At the PBEsol level, trigonal Ga₃N₂P (space group P3m1) shows a unit cell dimension a of 3.384 Å, a lattice parameter c of 8.474 Å, a crystallographic density Dx of 5.298 g/cm3 and an average nearest-neighbor distance of 2.011 Å.
At the PBE level, orthorhombic rhenium tetraboride (space group Immm) shows a unit cell dimension a of 2.994 Å, a b-axis length of 4.948 Å, a lattice parameter c of 5.682 Å, a crystallographic density Dx of 9.052 g/cm3, an average nearest-neighbor distance of 1.846 Å and a distance from rhenium to the closest atom in its first coordination shell of 2.182 Å.
When NaSrAs (P-62m) is measured, a = 7.829, c = 4.585 Å (diffraction). At the PBEsol level, hexagonal NaSrAs (space group P6̄2m) shows a unit cell dimension a of 7.774 Å, a lattice parameter c of 4.556 Å, a crystallographic density Dx of 3.876 g/cm3 and an average nearest-neighbor distance of 3.058 Å.
In experiments on unstrained H2CdO2 (P-3m1), the density is 4.79 g/cm³ (given as specific gravity). In experiments on unstrained H2CdO2 (brucite, P-3m1), a = 3.47 Å. According to PBE+D3(BJ), H2CdO2 (space group P-3m1) (-1% biaxial strain in the (0001) plane) has a unit cell dimension a of 3.506 Å, a lattice parameter c of 4.614 Å, a crystallographic density Dx of 4.952 g/cm3, an average nearest-neighbor distance of 1.238 Å, a distance from oxygen to the closest atom in its first coordination shell of 0.969 Å and a maximum first-shell O–neighbour separation r_max of 0.969 Å.